compound, source, unit cell volume
"LaMg3 (Fm-3m, Z = 4, diffraction)", experimental, "420.7 Å³, or 26.29 Å³ per atom"